First-principles data

Rh2CdSi [P4/mmm] | r²SCAN | shear modulus G: 76 GPa | elastic modulus: 200 GPa
ordered Zn2Ge0.75Si0.25O4 [P-4, No. 81] | r²SCAN | shear modulus G: 41 GPa | elastic modulus: 112 GPa
IrPd8 [I4/mmm] | r²SCAN | shear modulus G: 68.4 GPa | elastic modulus: 184 GPa | Poisson's ratio ν: 0.34 | density: 12.9 g/cc | modulus of hydrostatic compression: 196 GPa | universal anisotropy: 0.81
VFeSe4 [Cm, No. 8] | r2SCAN+rVV10 | shear modulus G: 20.1 GPa | elastic modulus: 51.0 GPa | Poisson's ratio ν: 0.27 | density: 5.98 g/cc | modulus of hydrostatic compression: 29.6 GPa | universal anisotropy: 5.3
Hf5S8 [C2/m] | r²SCAN | shear modulus G: 46.4 GPa | elastic modulus: 116 GPa | Poisson's ratio ν: 0.25 | density: 7.04 g/cc | modulus of hydrostatic compression: 75.9 GPa | universal anisotropy: 0.19
Co5Ni7 [Cmmm] | r²SCAN | shear modulus G: 105 GPa | elastic modulus: 272 GPa | Poisson's ratio ν: 0.30 | density: 9.22 g/cc | modulus of hydrostatic compression: 223 GPa | universal anisotropy: 1.3
CoSr2N2 [I4/mmm, No. 139] | r²SCAN | shear modulus G: 41.8 GPa | elastic modulus: 106 GPa | Poisson's ratio ν: 0.27 | density: 4.70 g/cc | modulus of hydrostatic compression: 74.6 GPa | universal anisotropy: 0.38
In2La3Ba [Pm, No. 6] | r²SCAN | shear modulus G: 16.9 GPa | elastic modulus: 43.3 GPa | Poisson's ratio ν: 0.28 | density: 6.20 g/cc | modulus of hydrostatic compression: 32.0 GPa | universal anisotropy: 0.28
PaP2 [P4/nmm, No. 129] | r²SCAN | shear modulus G: 67.2 GPa | elastic modulus: 172 GPa | Poisson's ratio ν: 0.28 | density: 8.29 g/cc | modulus of hydrostatic compression: 129 GPa | universal anisotropy: 0.11
MnNa6Cl8 [Fm-3m, No. 225] | r2SCAN+U | shear modulus G: 14.7 GPa | elastic modulus: 36.6 GPa | Poisson's ratio ν: 0.24 | density: 2.27 g/cc | modulus of hydrostatic compression: 23.7 GPa | universal anisotropy: 0.23
CsBeSbSe3 [P21/c] | r2SCAN+rVV10 | shear modulus G: 9 GPa | elastic modulus: 23 GPa
Ir3TbB2 [P6/mmm, No. 191] | r²SCAN | shear modulus G: 135 GPa | elastic modulus: 346 GPa | Poisson's ratio ν: 0.28 | density: 15.7 g/cc | modulus of hydrostatic compression: 264 GPa | universal anisotropy: 0.45
PtHfMg2 [F-43m, No. 216] | r²SCAN | shear modulus G: 60.0 GPa | elastic modulus: 153 GPa | Poisson's ratio ν: 0.28 | density: 9.90 g/cc | modulus of hydrostatic compression: 116 GPa | universal anisotropy: 1.7
NbMgLaCaO6 [Cm, No. 8] | r²SCAN | shear modulus G: 79.7 GPa | elastic modulus: 203 GPa | Poisson's ratio ν: 0.28 | density: 5.29 g/cc | modulus of hydrostatic compression: 149 GPa | universal anisotropy: 0.12
Al4RhSrSi2 [P4/mmm, No. 123] | r²SCAN | shear modulus G: 59.4 GPa | elastic modulus: 148 GPa | Poisson's ratio ν: 0.24 | density: 4.01 g/cc | modulus of hydrostatic compression: 95.4 GPa | universal anisotropy: 0.05
Co2Sc2O7 [I41/a] | r2SCAN+U | shear modulus G: 110 GPa | elastic modulus: 285 GPa | Poisson's ratio ν: 0.29 | density: 4.98 g/cc | modulus of hydrostatic compression: 229 GPa | universal anisotropy: 0.20
In3Rh4Mn [P4/mmm, No. 123] | r²SCAN | shear modulus G: 79.3 GPa | elastic modulus: 206 GPa | Poisson's ratio ν: 0.30 | density: 10.6 g/cc | modulus of hydrostatic compression: 173 GPa | universal anisotropy: 0.34
RhDy2Si3 [P6_3/mmc, No. 194] | r²SCAN | shear modulus G: 77.7 GPa | elastic modulus: 190 GPa | Poisson's ratio ν: 0.22 | density: 7.52 g/cc | modulus of hydrostatic compression: 109 GPa | universal anisotropy: 0.30
RuNiNaO4 [Pmc2_1, No. 26] | r2SCAN+U | shear modulus G: 74 GPa | elastic modulus: 187 GPa
Co11Ti2 [R-3m, No. 166] | r²SCAN | shear modulus G: 69 GPa | elastic modulus: 184 GPa
AsS [Pbcn, No. 60] | r2SCAN+rVV10 | shear modulus G: 15.9 GPa | elastic modulus: 39.1 GPa | Poisson's ratio ν: 0.23 | density: 3.98 g/cc | modulus of hydrostatic compression: 22.3 GPa | universal anisotropy: 2.7; vs experimental value: AsS (α, P21/c): density 3.5 g/cm³ (298 K); AsS (P21/c): bulk modulus 10.5 GPa (single crystal, hydrostatic single-crystal X-ray diffraction to 5.4 GPa)
AuBa8P5 [I-4, No. 82] | r2SCAN+rVV10 | shear modulus G: 20.1 GPa | elastic modulus: 50.5 GPa | Poisson's ratio ν: 0.26 | density: 5.19 g/cc | modulus of hydrostatic compression: 34.8 GPa | universal anisotropy: 0.44
SnIn2Ir2RhY3 [Amm2, No. 38] | r²SCAN | shear modulus G: 33.7 GPa | elastic modulus: 92.4 GPa | Poisson's ratio ν: 0.37 | density: 9.64 g/cc | modulus of hydrostatic compression: 117 GPa | universal anisotropy: 0.92
Pt9Y2Ba [R-3m, No. 166] | r²SCAN | shear modulus G: 58.5 GPa | elastic modulus: 158 GPa | Poisson's ratio ν: 0.35 | density: 15.1 g/cc | modulus of hydrostatic compression: 171 GPa | universal anisotropy: 0.72
InBiTe [Pnma, No. 62] | r²SCAN | shear modulus G: 13 GPa | elastic modulus: 32 GPa
SnMnMgS4 [Imma, No. 74] | r²SCAN | shear modulus G: 26.9 GPa | elastic modulus: 71.3 GPa | Poisson's ratio ν: 0.32 | density: 3.60 g/cc | modulus of hydrostatic compression: 67.6 GPa | universal anisotropy: 1.3
PdV2C [P6_3/mmc, No. 194] | r²SCAN | shear modulus G: 99 GPa | elastic modulus: 259 GPa
ordered CaSn0.5Ge0.5 [P2_1/m, No. 11] | r²SCAN | shear modulus G: 31.2 GPa | elastic modulus: 76.4 GPa | Poisson's ratio ν: 0.22 | density: 4.10 g/cc | modulus of hydrostatic compression: 45.9 GPa | universal anisotropy: 0.20
C19H16O2 [P-1, No. 2] | r2SCAN+rVV10 | shear modulus G: 4.9 GPa | elastic modulus: 13.0 GPa | Poisson's ratio ν: 0.32 | density: 1.35 g/cc | modulus of hydrostatic compression: 12.1 GPa | universal anisotropy: 4.9
AuIr2Sc4 [R-3m, No. 166] | r²SCAN | shear modulus G: 48.7 GPa | elastic modulus: 130 GPa | Poisson's ratio ν: 0.33 | density: 9.39 g/cc | modulus of hydrostatic compression: 127 GPa | universal anisotropy: 0.39
C15H13MnNO5 [P-1, No. 2] | r2SCAN+rVV10 | shear modulus G: 11.2 GPa | elastic modulus: 29.0 GPa | Poisson's ratio ν: 0.29 | density: 1.65 g/cc | modulus of hydrostatic compression: 19.5 GPa | universal anisotropy: 2.9
Al5Fe6Mo [Immm, No. 71] | r²SCAN | shear modulus G: 71.9 GPa | elastic modulus: 180 GPa | Poisson's ratio ν: 0.25 | density: 6.18 g/cc | modulus of hydrostatic compression: 122 GPa | universal anisotropy: 2.3